Simulation summary

| Crystal | Space group | System | measured | Theory | Remark | Result |
|---|---|---|---|---|---|---|
| Pnma SnS(100) on I-42d AgAlSe2(103) | - | - | - | r2SCAN+rVV10 with HSE06 band edges | - | valence-band offset (SnS minus AgAlSe2) 1.05 eV |
| Ba2NiPaO6 | Fm-3m | - | - | DFT-HSE06 | - | calculated single-spin-channel band gap 5.16 eV |
| K3PuO4(OH)2·2H2O | P21/c, No. 14 | at 300 K | - | DFT-r2SCAN | - | lattice contribution to the thermal conductivity along a within one grain of size 100 nm 0.96 W m-1 K-1; lattice thermal conductivity along the b axis within a single 100 nm grain 0.89 W m-1 K-1 |
| PbCdCoO4 | Imma, No. 74 | - | - | r2SCAN+U | - | lead electric field gradient (V_zz) -19.3 ×10²¹ V/m²; asymmetry parameter of the electric field gradient at Pb 0.67; cadmium electric field gradient (V_zz) 2.65 ×10²¹ V/m²; asymmetry parameter of the electric field gradient at Cd 0.77; cobalt electric field gradient (V_zz) -10.4 ×10²¹ V/m²; asymmetry parameter of the electric field gradient at Co 0.67 |
| RaSr2Po3 | P-3m1, No. 164 | - | - | r2SCAN+rVV10 | - | electron effective mass in the ab plane 0.37 mₑ; electron mass parallel to the c-axis 0.36 mₑ |
| Zr2PdCu2 | I4/mmm, No. 139 | - | - | DFT-PBEsol | - | V/N 16.0 Å³ per atom |
| IrTeI | P21/m, No. 11 | - | - | r2SCAN+rVV10 | - | n(Ir 5d) per atom summed over filled states 8.1; occupied Ir 5d band center relative to the valence band maximum -2.58 eV; n(Te 5s) per atom summed over filled states 1.8; occupied Te 5s band center relative to the valence band maximum -11.62 eV; n(Te 5p) per atom summed over filled states 4.0; occupied Te 5p band center relative to the valence band maximum -3.44 eV |
| Ag2CuBr3 | P3m1, No. 156 | - | - | r2SCAN+SOC | - | spin-orbit-induced spin splitting in the valence band 2 meV; spin splitting of the conduction band 0.00 meV |
| La3Gd5O12 | I212121 | - | - | DFT-r2SCAN | - | elastic constant C44 60.6 GPa; elastic constant C55 60.2 GPa; elastic constant C66 58.6 GPa |
| CaLaPt2 | Fm-3m, No. 225 | - | - | DFT-r2SCAN | - | DOS at the Fermi level (SOC included) 0.45 per eV per atom; cohesive energy per atom with spin-orbit coupling (SOC) 5.09 eV atom⁻¹ |
| Mg2SiO4 | P-3m1, No. 164 | +1% biaxial strain in the (0001) plane | unstrained Mg2SiO4 (Pnma): volume 10.34 Å³/atom (diffraction) | DFT-PBEsol | - | V/N 10.7 Å³ per atom |
| Zr2NiAg | Fm-3m, No. 225 | - | - | SCAN | - | mean density of states in a window of roughly ±0.2 eV centred on E_F 1.234 states/eV per atom; mean magnitude of the group velocity on the Fermi surface 3.261 10⁵ m/s |
| LiCa3FeO6 | R-3c, No. 167 | - | - | DFT-HSE06 | - | calculated direct band gap 2.88 eV |
| Sc2PuCl6 | C2/m, No. 12 | - | - | r2SCAN+rVV10 | - | electron effective mass along b 2.2 mₑ; electron effective mass along a direction 26° from the reciprocal axis c* 8.1 mₑ |
| TaW | Cmmm, No. 65 | - | - | DFT-r2SCAN | - | ω_p (E ∥ a) 7.8 eV; plasma frequency along the b axis 7.9 eV; c-axis plasma frequency 7.7 eV |
| Mg3LaHf2 | P4/mmm, No. 123 | - | - | vdW-DF-cx | doubtful: it includes the strain energy of another functional's geometry | ΔH_f 0.15 eV atom⁻¹ |
| Li3Y2MnS6 | P-1, No. 2 | - | - | DFT-r2SCAN | - | E_hull 41 meV/atom; cohesive energy of the solid 4.59 eV atom⁻¹; crystallographic density D_x 3.21 g/cc |
| Li2CdUCl8 | P2/m, No. 10 | - | - | DFT-HSE06 | - | calculated band gap 3.15 eV |
| ScFe2GeC | Cmcm, No. 63 | - | - | DFT-PBEsol | - | ΔH_f -0.43 eV atom⁻¹ |
| C10H10Cl4MnN2 | C2/c, No. 15 | - | - | DFT-HSE06 | - | calculated direct band gap 1.96 eV |
| La2CoN2 | I4/mmm, No. 139 | - | - | DFT-r2SCAN | - | plasma frequency ω_p 2.92 eV; Fermi velocity v_F (rms) 4.12 ×10⁵ m/s; product of resistivity and mean free path 25.0 ×10⁻¹⁶ Ω m²; smallest intraband plasma frequency 2.12 eV; highest plasma frequency ω_p in any direction 3.25 eV; resistivity–mean free path product along the best axis 20.5 ×10⁻¹⁶ Ω m² |
| Na3SrB5O10 | P-1, No. 2 | - | - | r2SCAN shifted to the HSE06 gap | - | E_onset (direct absorption, α = 1/μm) 6.74 eV; calculated offset of the absorption onset above the band gap 0.32 eV; E_onset (direct absorption, α = 10/μm) 8.40 eV; direct optical absorption coefficient α at λ = 589 nm 0.00 per μm; ideal solar cell efficiency for a 0.5 μm thick absorber with direct absorption only 0.0 % |
| Mg3Al2N4 | C2/c, No. 15 | electrons | - | HSE06+SOC | - | peak thermoelectric power factor per relaxation time at 300 K 2.2 ×10¹⁰ W/(m K² s); peak thermoelectric power factor per relaxation time at 600 K 6.1 ×10¹⁰ W/(m K² s); peak thermoelectric power factor per relaxation time at 900 K 11 ×10¹⁰ W/(m K² s) |
| barium tetragermanate-type BaSi4O9 | P321, No. 150 | O_i center, in the growth that favours it most | - | r2SCAN with HSE06 band edges | - | E_form at the VBM (q = +2) 1.12 eV; E_form at the VBM (q = +1) 2.46 eV; E_form at the VBM (q = 0) 3.18 eV; E_form at the VBM (q = -1) 6.51 eV; E_form at the VBM (q = -2) 11.30 eV |